Sc<sub>5</sub>Si<sub>2</sub>Te<sub>2</sub> (space group #64) was studied in r2SCAN, where its mean atomic volume equals 21.4 Å3/atom.
MgYPdGa (space group F-43m) was studied in BEEF-vdW, where its mean atomic volume equals 20.1 Å3/atom.
Within PET-OMat-S (machine-learned potential), In<sub>4</sub>Rh<sub>2</sub>YLa (space group #38) (1 + 1 superlattice) is found to have a mean atomic volume of 22.9 Å3/atom.
Within r2SCAN, ScIn2Ga (space group P4/mmm) is found to have a mean atomic volume of 20.8 Å3/atom.
Within TM, Y<sub>4</sub>Ge<sub>3</sub> (space group #220) (at 1.5 GPa) is found to have a mean atomic volume of 23.7 Å3/atom.
Within r2SCAN, Al<sub>5</sub>In<sub>2</sub>Sb<sub>4</sub>As<sub>3</sub> (space group #160) is found to have a mean atomic volume of 28.2 Å3/atom.
AuSc<sub>4</sub>S<sub>2</sub> (space group #63) was studied in r2SCAN, where its mean atomic volume equals 19.7 Å3/atom.
Within r²SCAN0, K<sub>2</sub>Mn(SO<sub>4</sub>)<sub>2</sub>·2H<sub>2</sub>O (space group #2) is found to have a mean atomic volume of 11.7 Å3/atom. Experimentally, it has a volume of 11.94 Å³/atom (diffraction).